Na₂La₂BiCl₅ (I4/mmm, no. 139) / rev-vdW-DF2 (remark: doubtful: the gap is so narrow that the bands may be crossed or inverted) / theoretical smallest direct gap: 0.094 eV
MgCdTe₂ (Amm2, no. 38), uniaxial [010] strain of +2% / HSE06 / theoretical smallest direct gap: 2.133 eV / median energy of the optical transitions: 5.558 eV / energy relative to the unstrained cell: 0.937 meV/atom / uniaxial stress, positive in tension: 0.465 GPa
Ca₆W₂N₆O (R3̄, no. 148) / LDA / theoretical smallest direct gap: 1.509 eV
Ba2ScBiSn2O9 (Cmmm) / HSE06 / theoretical smallest direct gap: 3.703 eV / median energy of the optical transitions: 8.323 eV
Na₂SbO₃F (I4mm, no. 107) / HISS / theoretical smallest direct gap: 4.850 eV
w-BN (P6₃mc, no. 186), uniaxial [112̄0] strain of -3% / HSE06 / theoretical smallest direct gap: 9.653 eV [experiment: BN (hexagonal (layered), P63/mmc): smallest direct gap = 6.42 eV (film, 300 K, photocurrent excitation spectroscopy)]
BeZn₄SeTe₄ (Imm2, no. 44), +1.5% isotropic strain within the (100) plane / HSE06 / theoretical smallest direct gap: 2.209 eV
Al₂PAs(100) surface (Pca2₁, no. 29), thickness t = 10.2 Å / sX-LDA / theoretical smallest direct gap: 1.862 eV
SOF₂ (Pca2₁, no. 29) / HSE06+D3(BJ) / theoretical smallest direct gap: 7.024 eV
ScAlPAs (R3m, no. 160), +1% (112̄0) biaxial strain, out-of-plane dimension fixed / B1WC / theoretical smallest direct gap: 2.304 eV
ZnAl₆SiN₈ (P4̄2m, no. 111), fixed ZnGa₆SiN₈ cell / HISS+SOC / theoretical smallest direct gap: 4.637 eV
RbSr₂BiO₅ (Immm, no. 71) / evGW0@r2SCAN / theoretical smallest direct gap: 3.583 eV
Hg₄S₃Se (Pmn2₁, no. 31) / TASK / theoretical smallest direct gap: 0.436 eV
ilmenite-type MgTiO₃(101̄1) surface, thickness t = 4.2 Å / r2SCAN+D3(BJ) / theoretical smallest direct gap: 3.938 eV [experiment: bulk MgTiO3 (geikielite, R-3): band gap = 3.7 eV]
CdZnO2 (I-42d) / r²SCAN / theoretical smallest direct gap: 0.342 eV
cubic perovskite KTaO₃, uniaxial [001] strain of -2.4% / GW (G0W0@PBE) / theoretical smallest direct gap: 4.106 eV [experiment: unstrained KTaO3 (Pm-3m): smallest direct gap = 4.35 eV (single crystal, spectroscopic ellipsometry)]